Benchmark for zircon-type YbVO4

Band gap
- calculated, PBE0: 5.33 eV
- calculated, r²SCANh: 3.17 eV
- calculated, HSE06 hybrid DFT: 4.49 eV
- calculated, optB88-vdW: 0.00 eV
- calculated, r²SCAN0: 5.68 eV
- calculated, rev-vdW-DF2: 0.00 eV
- calculated, HSE06+D3: 4.62 eV
- calculated, BEEF-vdW: 0.00 eV
- calculated, B3LYP: 4.01 eV
- calculated, DFT-LDA: 0.00 eV
- calculated, revPBE: 0.00 eV
- calculated, vdW-DF3-opt2: 0.00 eV
- calculated, PBE+D3: 0.00 eV
- calculated, DFT (PBE): 0.00 eV
- experiment: 3.79 eV (optical gap, at an unstated temperature, by optical absorption, on a single crystal)

Lattice constant c
- calculated, DFT (PBEsol): 6.171 Å
- calculated, r²SCAN+D4: 6.226 Å
- calculated, vdW-DF3-opt2: 6.248 Å
- calculated, vdW-DF-cx: 6.228 Å
- calculated, PBE0: 6.224 Å
- calculated, HSE06 hybrid DFT: 6.193 Å
- calculated, DFT (PBE): 6.29 Å
- calculated, BLYP: 6.358 Å
- calculated, SCAN: 6.209 Å
- calculated, r2SCAN meta-GGA: 6.226 Å
- calculated, revPBE+D3: 6.275 Å
- calculated, DFT-LDA: 6.134 Å
- calculated, optB88-vdW: 6.281 Å
- calculated, BEEF-vdW: 6.34 Å
- experiment: 6.243 Å (tetragonal)
- experiment: 6.248 Å (zircon)

Bulk modulus
- calculated, HSE06 hybrid DFT: 153.8 GPa
- calculated, PET-OMat-S (machine-learned potential): 135.8 GPa
- calculated, r2SCAN meta-GGA: 146 GPa
- calculated, DFT (PBEsol): 153.4 GPa
- experiment: 141 GPa (powder, high-pressure X-ray diffraction in methanol-ethanol)